Simulation summary

## LaAsS3(100) [Pna2_1], terminated by S (out of AsS) over As (out of AsS), La, S, S, S, S, La, AsS, AsS and La
r2SCAN meta-GGA results
tensile surface stress τ averaged over in-plane directions: 0.7 N/m

## interface between NiGa and AlGaAs2(110)
r2SCAN with HSE06 band edges results
remark: this method failed a lab check: a barrier's change between two contacts on one III–V crystal; this method failed a lab check: a barrier's change between two nitrides or other such compounds on Si or Ge
n-type barrier height: 0.908 eV
p-type barrier height: 0.831 eV

## UBi2NaS6 [R3]
r2SCAN+rVV10 results
energy above hull (E_hull): 52 meV atom⁻¹
energy of cohesion: 4.04 eV per atom
ρ: 5.57 g/cc
formation energy with SOC: -0.911 eV per atom

## ZrHf3N [C2/m]
r2SCAN, with independent particles results
extinction coefficient k of the film at 365 nm: 2.43
n (film, λ = 365 nm): 2.24

## RhCoSrO6 [P1]
r2SCAN+U and HSE06 results
k²_max (thickness-shear mode): 1.1 %
largest effective transverse piezoelectric coefficient of a clamped film: 0.59 C m⁻²
maximum piezoelectric energy-harvesting figure of merit (FOM): 1.9 GPa

## hcp cobalt [P6_3/mmc]
r2SCAN meta-GGA results
mean linear expansion coefficient α at 100 K: 9.3 ppm/°C
mean linear expansion coefficient α at 200 K: 14.1 ppm/°C
mean linear expansion coefficient α at 300 K: 15.4 ppm/°C
mean linear expansion coefficient α at 400 K: 16.0 ppm/°C
mean linear expansion coefficient α at 500 K: 16.3 ppm/°C
mean linear expansion coefficient α at 700 K: 16.6 ppm/°C
observed: linear thermal expansion coefficient = 13.36 10⁻⁶/K (hcp)

## MgSn2Se3 [C2/m], Immm order
HSE06 hybrid DFT results
atomic volume: 25.2 Å³/atom

## Pb3TiO5 [P21]
r2SCAN meta-GGA results
static dielectric constant: 18.9

## PbIn2La [P4/mmm]
r2SCAN meta-GGA results
ε_2 at 0.5 eV excluding the intraband (Drude) term: 73
ε_2 at 0.75 eV excluding the intraband (Drude) term: 53
ε_2 at 1 eV excluding the intraband (Drude) term: 36
ε_2 at 1.25 eV excluding the intraband (Drude) term: 32
ε_2 at 1.5 eV excluding the intraband (Drude) term: 28
ε_2 at 2 eV excluding the intraband (Drude) term: 19

## molybdenum(VI) oxide [Cmcm]
r2SCAN+rVV10 results
atomic volume: 12.2 Å³/atom
observed: MoO3 (Pnma): volume = 12.68 Å³/atom (diffraction)

## MgCrN2 [P63/mmc]
r2SCAN meta-GGA results
calculated minimum direct band gap: 0.71 eV

## AgTlS [Pnma]
HSE06+D3 results
atomic volume: 21.4 Å³/atom

## WTiCaBa3O9 [P6_3mc]
r2SCAN meta-GGA results
remark: has imaginary modes
high-frequency relative permittivity: 4.05
optical index n: 2.01
birefringence Δn: 0.024
sub-gap reflectivity R: 0.113
electronic polarizability: 27.0 Å³ per formula unit
highest polar longitudinal optical phonon frequency: 856 cm^-1

## scheelite strontium tungstate
r2SCAN meta-GGA results
remark: without LO-TO splitting
highest phonon wavenumber at q = 0 (without LO–TO splitting): 933 cm^-1
observed: highest zone-centre phonon = 921 cm⁻¹ (room-temperature Raman scattering)

## Zn4IrC3 [R-3m]
r2SCAN meta-GGA results
total magnetic moment per atom: 0.00 μB per atom

## Ni5IrTaTi [Pmm2], -0.5% biaxial strain in the (010) plane
HSE06 hybrid DFT results
total energy per atom referenced to zero strain: 0.720 meV atom⁻¹
mean in-plane stress (negative in compression): -2.002 GPa